## AgCuSe in Cm
r2SCAN results
volume: 20.3 Å³/atom
measured: AgCuSe (Pmmn): volume 17.57 Å³/atom (diffraction)